Crystal, Space group, Case, Method, Average volume per atom [Å³ per atom], observed
Y₂Pd₄SnGe₃, No. 115, -, r²SCAN, 19.0, -
TiFeRhSi, No. 216, -, r²SCAN, 12.8, -
InVTe₃, No. 166, -, r2SCAN+rVV10, 31.7, -
PdNi₂In, No. 123, -, PET-OMat-S (machine-learned potential), 14.2, -
Hf2CuPd, P21/m, 4 + 4 superlattice, PET-OMAD-S (machine-learned potential), 17.1, -
Ba₃Ag₂Sn₂, No. 12, -, r²SCAN, 35.7, -
Sr₃(BO₃)₂, No. 58, -, r²SCAN, 14.5, Sr3(BO3)2 (R-3c): volume = 13.48 Å³/atom (diffraction)
Ti₂FeCo₂, No. 71, [001] axis strained uniaxially by -2%, GGA-PBEsol, 12.6, -